Computed values

r2SCAN meta-GGA gives Cu2NiSn in Pmmn an energy above hull of 88 meV/atom, a cohesive energy of 3.95 eV/atom, a states at Fermi level of 0.39 per eV per atom, an unenhanced Sommerfeld coefficient of 3.64 mJ/(mol K²), a density of 9.43 g/cm³ and a formation energy with spin-orbit coupling of -0.018 eV/atom. Measurements on Cu2NiSn (alloy, Fm-3m) find a formation enthalpy of -56.39 kJ/mol (298 K, tin solution drop calorimetry).
r2SCAN+rVV10 predicts that RbMnThS3 in Cmcm has an energy above hull of 63 meV/atom, a cohesive energy of 5.01 eV/atom, a states at Fermi level of 0.20 per eV per atom, an unenhanced Sommerfeld coefficient of 2.82 mJ/(mol K²), a density of 4.90 g/cm³ and a formation energy with spin-orbit coupling of -1.692 eV/atom.